DFT results

[DFT-PBEsol] fluorite-type strontium fluoride (SrF2): lowest optical phonon frequency at Γ (imaginary shown as negative) = 216.6 cm-1, average linear CTE at 300 K = 17.84 ppm/°C, Gruneisen gamma at 300 K = 1.684, Cp at 300 K = 69.78 J/(mol K), S_298.15 = 82.05 J/(mol K); vs observed: linear thermal expansion coefficient = 17.6 10⁻⁶/K, Grüneisen parameter = 1.62 (CaF2 structure, thermodynamic), heat capacity = 69.84 J/(mol K) (fluorite, 298 K), standard entropy = 82.1 J/(mol K) (298 K)
[DFT-PBEsol] ScNi₂Si₂ in Fmmm, #69: average linear CTE at 300 K = 10.04 ppm/°C, Gruneisen gamma at 300 K = 1.691, Cp at 300 K = 112.45 J/(mol K), S_298.15 = 121.50 J/(mol K)
[PET-MAD, harmonic, at constant volume, on a structure that the potential relaxed and DFT didn't] Rh₄SnB₂ in I4/mcm, #140, element: Sn: harmonic heat capacity at 298 K by a learned potential = 149.1 J/(mol K)
[PET-OMAD-S (machine-learned potential)] Y₃Cu₂Au in P3̄m1, #164: average linear CTE at 300 K = 13.44 ppm/°C, Gruneisen gamma at 300 K = 1.643, Cp at 300 K = 149.16 J/(mol K), S_298.15 = 271.92 J/(mol K)
[a learned potential, harmonic, at constant volume, on a structure that the potential relaxed and DFT didn't] KNaSi8 in P2/m: harmonic heat capacity at 298 K by a learned potential = 209 J/(mol K)
[a learned potential, quasi-harmonic to first order, at constant pressure, on a structure that the potential relaxed and DFT didn't] K₂Mo₃As₃ in P6̄m2, #187: molar heat capacity Cp at 300 K using a machine-learning force field = 192.8 J/(mol K)
[PET-MAD, harmonic (on a structure that the potential relaxed and DFT didn't)] CaY₂Al₂ in Cmmm, #65, element: Ca: ω_upper/ω_lower of the lowest phonon gap (MLIP, 1 if none) = 1.08, zero-point vibrational energy (ZPVE) from a machine-learning interatomic potential = 31.2 meV atom⁻¹, vibrational entropy at 298 K by a learned potential = 168.5 J/(mol K), harmonic heat capacity at 298 K by a learned potential = 117.0 J/(mol K), MLIP-predicted mean calcium phonon frequency = 131 cm-1, √⟨u²⟩ per Cartesian direction for Ca at T = 298 K (machine-learned force field) = 0.119 angstrom
[DFT-PBEsol] AlGa₂P₂As in I4̄m2, #119: lowest optical phonon frequency at Γ (imaginary shown as negative) = 80.73 cm-1, average electronic part of the relative permittivity = 10.60, average linear CTE at 300 K = 4.637 ppm/°C, Gruneisen gamma at 300 K = 0.643, Cp at 300 K = 132.00 J/(mol K), S_298.15 = 161.16 J/(mol K)
[PET-OMAD-S (machine-learned potential)] Al3NAs2 in I-4m2: lowest optical phonon frequency at Γ (imaginary shown as negative) = 83.73 cm-1, average linear CTE at 300 K = 7.840 ppm/°C, Gruneisen gamma at 300 K = 1.085, Cp at 300 K = 126.48 J/(mol K), S_298.15 = 138.96 J/(mol K)
[PET-OMAD-S (machine-learned potential)] L12 AuCu₃ in Pm3̄m, #221: lowest optical phonon frequency at Γ (imaginary shown as negative) = 116.3 cm-1, average linear CTE at 300 K = 17.43 ppm/°C, Gruneisen gamma at 300 K = 2.548, Cp at 300 K = 99.24 J/(mol K), S_298.15 = 145.36 J/(mol K); vs observed: linear thermal expansion coefficient = 15.9 10⁻⁶/K (Cu3Au I, ordered, 293 K), heat capacity = 24.5 J/(mol K) for Cu0.75Au0.25 (298.15 K, isothermal calorimetry), standard entropy = 37.15 J/(mol K) for Cu0.75Au0.25 (S(298.15 K) - S(0) from isothermal calorimetry)
[PBEsol, harmonic] La₂Os₂I in P6₃/mmc, #194, element: Os: ratio of upper to lower edge frequency of the lowest phonon band gap (PBEsol, 1 if no gap) = 1, ZPE (PBEsol) = 15.3 meV atom⁻¹, vibrational entropy at 298 K (PBEsol) = 251.0 J/(mol K), normalized first moment of the Os partial phonon DOS (PBEsol) = 76 cm-1, PBEsol ⟨F⟩ of Os = 80 N/m, one-dimensional root mean square displacement of osmium atoms at 0 K (PBEsol) = 0.0388 angstrom
[PET-MAD, quasi-harmonic to first order, at constant pressure (on a structure that the potential relaxed and DFT didn't)] LaCuO2 in R-3m: molar heat capacity Cp at 300 K using a machine-learning force field = 84.4 J/(mol K)
[DFT-PBEsol] antifluorite Na2S in Fm-3m: lowest optical phonon frequency at Γ (imaginary shown as negative) = 186.2 cm-1, average linear CTE at 300 K = 25.64 ppm/°C, Gruneisen gamma at 300 K = 1.341, Cp at 300 K = 72.69 J/(mol K), S_298.15 = 95.73 J/(mol K); vs observed: heat capacity = 82.8 J/(mol K) (298 K), standard entropy = 23.5 cal/(mol K) (298 K)
[PET-OMAD-S (machine-learned potential)] Cr3Si-type Nb₃Sb: lowest optical phonon frequency at Γ (imaginary shown as negative) = 108.0 cm-1, average linear CTE at 300 K = 8.023 ppm/°C, Gruneisen gamma at 300 K = 1.825, Cp at 300 K = 95.96 J/(mol K), S_298.15 = 131.64 J/(mol K); vs observed: Nb0.75Sb0.25 (alloy, Pm-3n): heat capacity = 24.45 J/(mol K) (300 K, heat-pulse calorimetry)
[r2SCAN, harmonic] cubic perovskite SrPdH₃: ratio of the frequencies just above and just below the lowest phonon gap in r2SCAN (1 for a gapless spectrum) = 1.72, zero-point energy (r2SCAN) = 100.9 meV atom⁻¹, vib. entropy (298 K, r2SCAN) = 88.5 J/(mol K)
[PET-OMAD, anharmonic (SCPH), at 300 K (on a structure that the potential relaxed and DFT didn't)] PbSnGe₂Te₄ in R3m, #160, temperature: 300: SCPH atomic volume at 300 K using a machine learning interatomic potential = 29.34 Å³ per atom, vibrational entropy at 300 K from SCPH with a machine-learning potential = 393.6 J/(mol K)
[PET-MAD, harmonic (on a structure that the potential relaxed and DFT didn't)] RbNaZrF6 in P4/nmm: ω_upper/ω_lower of the lowest phonon gap (MLIP, 1 if none) = 1.05, zero-point vibrational energy (ZPVE) from a machine-learning interatomic potential = 42.4 meV atom⁻¹, vibrational entropy at 298 K by a learned potential = 276.3 J/(mol K), harmonic heat capacity at 298 K by a learned potential = 197.1 J/(mol K)
[r2SCAN, harmonic] W₂Te₃O₁₅ in R3̄c, #167, element: Te: ratio of the frequencies just above and just below the lowest phonon gap in r2SCAN (1 for a gapless spectrum) = 1.21, zero-point energy (r2SCAN) = 76.6 meV atom⁻¹, vib. entropy (298 K, r2SCAN) = 332 J/(mol K), average vibrational frequency of Te (r2SCAN) = 261 cm-1, mean force constant of Te (r2SCAN) = 688 N/m, square root of the one-axis MSD of tellurium atoms at 0 K calculated with the r²SCAN functional = 0.0267 angstrom
[r2SCAN, quasi-harmonic to first order, at constant pressure] TaOsSb in F-43m: Cp(300 K) from r2SCAN = 71.7 J/(mol K)
[PBEsol, harmonic] InS in P42/m, element: In: ratio of upper to lower edge frequency of the lowest phonon band gap (PBEsol, 1 if no gap) = 1.34, ZPE (PBEsol) = 31.1 meV atom⁻¹, vibrational entropy at 298 K (PBEsol) = 75.2 J/(mol K), normalized first moment of the In partial phonon DOS (PBEsol) = 115 cm-1, PBEsol ⟨F⟩ of In = 131 N/m, one-dimensional root mean square displacement of indium atoms at 0 K (PBEsol) = 0.0453 angstrom; vs observed: InS (Pnnm): standard entropy = 67 J/(mol K) (298.15 K)
[PET-OMAD, anharmonic (SCPH), at 300 K (on a structure that the potential relaxed and DFT didn't)] lead bromochloride (PbBrCl) in Pmn2₁, #31, temperature: 300: SCPH atomic volume at 300 K using a machine learning interatomic potential = 31.41 Å³ per atom, vibrational entropy at 300 K from SCPH with a machine-learning potential = 147.9 J/(mol K)
[PET-OMAD-S (machine-learned potential)] zinc telluride (ZnTe) in F4̄3m, #216: average linear CTE at 300 K = 8.286 ppm/°C, Gruneisen gamma at 300 K = 0.857, Cp at 300 K = 48.36 J/(mol K), S_298.15 = 81.64 J/(mol K); vs observed: linear thermal expansion coefficient = 8.5 10⁻⁶/K (zincblende, 300 K), Grüneisen parameter = 0.07 (zincblende, low-temperature limit, from thermal expansion), heat capacity = 51 J/(mol K) (sphalerite, 298 K), standard entropy = 78.2 J/(mol K) (298 K)
[DFT-PBEsol] fcc Ca in Fm-3m: Cp at 300 K = 25.60 J/(mol K), S_298.15 = 42.30 J/(mol K); vs observed: heat capacity = 25.9 J/(mol K) (298.15 K, evaluated compilation), standard entropy = 41.59 J/(mol K) (single crystal, 298 K)
[PBEsol, quasi-harmonic to first order, at constant pressure] CaTl3 in Pm-3m: constant-pressure heat capacity at 300 K calculated with PBEsol = 105.6 J/(mol K)